According to r2SCAN meta-GGA, orthorhombic CsIn3F10 (Pmma) (remark: without LO-TO splitting) has a highest Γ-point phonon frequency of 582 cm^-1.
At the r2SCAN meta-GGA level, rhombohedral BaCa2(AsO4)2 (R-3) shows a modulus of rigidity of 38 GPa and a modulus of elasticity of 99 GPa.
According to r2SCAN meta-GGA, Li3Bi2PuS6 (C2/m) has an electron DOS effective mass of 5.5 m_0, an effective density of states in the conduction band at 300 K of 3.2e+20 cm⁻³, an energy separation to the next conduction band of the same spin of 0.01 eV, an effective hole mass for density of states calculations of 24 m_0, an effective density of states for holes at T = 300 K of 3e+21 cm⁻³ and a ΔE to next VB (same spin) of 0.14 eV.
According to WC, HfTaTi2N2 (Pm) (remark: doubtful: it includes the strain energy of another functional's geometry) has an enthalpy of formation of -1.28 eV/atom.
At the r²SCAN+rVV10 level, melt-quenched amorphous Si-Bi-O (cation ratio Si:Bi = 61:39) (remark: a learned potential made the glass) shows a Cahill–Pohl κ_min at 300 K of 0.65 W/(m·K), a Cahill-Pohl minimum thermal conductivity at high temperature of 0.68 W/(m·K), a longitudinal sound velocity of 3.42 km s⁻¹ and a shear sound velocity of 2.05 km s⁻¹.
At the r²SCAN+rVV10 shifted to the HSE06 gap level, monoclinic C9H15NO (P2_1) shows an index of refraction at 589 nm for light polarized 37° from the c-axis of 1.58, a refractive index for 589 nm light polarised at an angle of 45° to the a-axis of 1.64 and a n (E ∥ b, λ = 589 nm) of 1.64.
At the DFT-LDA level, hexagonal W2Ru3Al3 (P-6m2) shows a mean atomic volume of 14.1 Å^3/atom.
According to r²SCANh, monoclinic Ag2Ga2Se3S (C2) has a computed band gap of 1.68 eV.
At the r²SCAN+rVV10 level, antifluorite Li2O(111)/rock-salt NaH(100) shows a work of separation of 0.259 J/m^2, a minimum distance across the interface d_min of 2.12 angstrom and an interface dipole of -0.448 eV.
At the HSE06 hybrid DFT level, a pair made of a missing Cu atom and Mg substituting for Cu in cuprite red copper oxide (remark: the host may rearrange around v_Cu(0)) shows a pair binding energy (Fermi level at the valence band maximum, positive = bound) of 1.95 eV and a pair binding energy (neutral pair from neutral constituents, positive = bound) of 3.52 eV.
According to r²SCAN+rVV10, tetragonal TaTe4(100)/cubic NaCl(110) has a minimum distance across the interface d_min of 3.14 angstrom and an interface dipole of 0.260 eV.
At the DFT (PBEsol) level, rhombohedral Cd3Mg2STe4 (R3m) shows a computed direct band gap of 0.441 eV.
According to r²SCAN+U, trigonal AcUZrO6 (P-31c) has an energy above the convex hull of 64 meV atom⁻¹ and a ρ of 7.38 g/cc.
At the r2SCAN meta-GGA level, calcite-type indium(III) borate (R-3c) shows a B0 of 174 GPa. In experiments on it, the bulk modulus is 158 GPa (synchrotron powder XRD in a diamond anvil cell at room temperature).
At the HSE06 hybrid DFT level, orthorhombic yttrium(II) oxide (YO) (Pmmn) shows a computed Eg^dir of 0.76 eV.
According to r²SCAN+rVV10, 1T-hafnium(IV) sulfide has a modulus of rigidity of 27.3 GPa, a modulus of elasticity of 66.4 GPa, a Poisson's ratio (μ) of 0.21, a ρ of 6.00 g/cc, a B of 29.4 GPa and a universal anisotropy of 5.6. In experiments on it, the density is 6.03 g/cm³ (hexagonal, theoretical density) and the bulk modulus is 31.9 GPa.